DFT results

Calculations on cubic perovskite H₃PdSr (compare: elements) with RPBE yield a volume V from the Hammer–Hansen–Nørskov functional (RPBE) of 11.73 Å3/atom and a formation energy computed using the RPBE functional of -0.417 eV/atom.
Calculations on F₃NaPb (R3c, No. 161) (compare: mixture) with RPBE yield a volume V from the Hammer–Hansen–Nørskov functional (RPBE) of 18.73 Å3/atom and a formation energy computed using the RPBE functional of -2.441 eV/atom.
With RPBE, we obtain for GeLi₂O₃ (Cmc2₁, No. 36) (compare: structure) a volume V from the Hammer–Hansen–Nørskov functional (RPBE) of 11.50 Å3/atom and a formation energy computed using the RPBE functional of -1.846 eV/atom. As measured, GeLi2O3 (Cmc21) has a volume of 10.66 Å³/atom (diffraction).
With RPBE, we obtain for L12 Pt₃Y (Pm-3m, No. 221) (compare: elements) a volume V from the Hammer–Hansen–Nørskov functional (RPBE) of 17.90 Å3/atom and a formation energy computed using the RPBE functional of -0.973 eV/atom. When it is measured, the volume is 16.84 Å³/atom (diffraction) and the formation enthalpy is -348 kJ/mol (by direct synthesis calorimetry).
With RPBE, we obtain for BeNdO₃Rb (P6₃/mmc, No. 194) (compare: mixture) (remark: 4f levels left out) a volume V from the Hammer–Hansen–Nørskov functional (RPBE) of 16.59 Å3/atom and a formation energy computed using the RPBE functional of -2.379 eV/atom.
Calculations on MoTe₄W (Pmma, No. 51) (compare: mixture) with RPBE yield a volume V from the Hammer–Hansen–Nørskov functional (RPBE) of 35.68 Å3/atom and a formation energy computed using the RPBE functional of -0.165 eV/atom.
Calculations on AcCl3 (P63/m) (compare: elements) with RPBE yield a volume V from the Hammer–Hansen–Nørskov functional (RPBE) of 31.40 Å3/atom and a formation energy computed using the RPBE functional of -2.440 eV/atom. In experiments on it, the volume is 28.74 Å³/atom (diffraction).
With RPBE, we obtain for Cl₆NbS₂Ta (P-1, No. 2) (compare: mixture) a volume V from the Hammer–Hansen–Nørskov functional (RPBE) of 39.29 Å3/atom and a formation energy computed using the RPBE functional of -1.198 eV/atom.
With RPBE, we obtain for breithauptite (NiSb) (P6₃/mmc, No. 194) (compare: elements) a volume V from the Hammer–Hansen–Nørskov functional (RPBE) of 18.11 Å3/atom and a formation energy computed using the RPBE functional of -0.234 eV/atom. In the lab, NiSb (P63/mmc) shows a volume of 17.22 Å³/atom (diffraction) and a formation enthalpy of -20 kcal/mol (298 K).
With RPBE, we obtain for Br₃ClCs₂Pd (Amm2, No. 38) (compare: mixture) a volume V from the Hammer–Hansen–Nørskov functional (RPBE) of 48.48 Å3/atom and a formation energy computed using the RPBE functional of -1.282 eV/atom.
With RPBE, we obtain for thortveitite-type Cr₂O₇P₂ (compare: mixture) a volume V from the Hammer–Hansen–Nørskov functional (RPBE) of 13.34 Å3/atom, a formation energy computed using the RPBE functional of -1.796 eV/atom and a highest RPBE on-site magnetic moment of 3.04 μB. Measurements on Cr2O7P2 (C2/c) find a volume of 11.83 Å³/atom (140 K, diffraction).
With RPBE, we obtain for B₁₀Cr₇ (Cmmm, No. 65) (compare: elements) a volume V from the Hammer–Hansen–Nørskov functional (RPBE) of 8.03 Å3/atom, a formation energy computed using the RPBE functional of -0.422 eV/atom and a highest RPBE on-site magnetic moment of 0.00 μB.
With RPBE, we obtain for AsPdSc (P-62m, No. 189) (compare: structure) a volume V from the Hammer–Hansen–Nørskov functional (RPBE) of 17.86 Å3/atom and a formation energy computed using the RPBE functional of -1.049 eV/atom.
Calculations on CdLa₃NaO₆ (R-3c, No. 167) (compare: mixture) with RPBE yield a volume V from the Hammer–Hansen–Nørskov functional (RPBE) of 15.94 Å3/atom and a formation energy computed using the RPBE functional of -2.489 eV/atom.